{"formula": "P2HNF4 (P21/c, Z = 4, diffraction)", "source": "experimental", "unit cell volume": "490.3 Å³, or 15.32 Å³ per atom"}
{"formula": "HoNiSb (F-43m, 12 atoms per cell, diffraction)", "source": "experimental", "unit cell volume": "245.5 Å³, or 20.46 Å³ per atom"}
{"formula": "COSCl2 (P21/c, Z = 4, 130 K, diffraction)", "source": "experimental", "unit cell volume": "443.1 Å³, or 22.16 Å³ per atom"}
{"formula": "ZrTe2 (hexagonal, P-3m1, Z = 1)", "source": "experimental", "unit cell volume": "90.08 Å³, or 30.03 Å³ per atom"}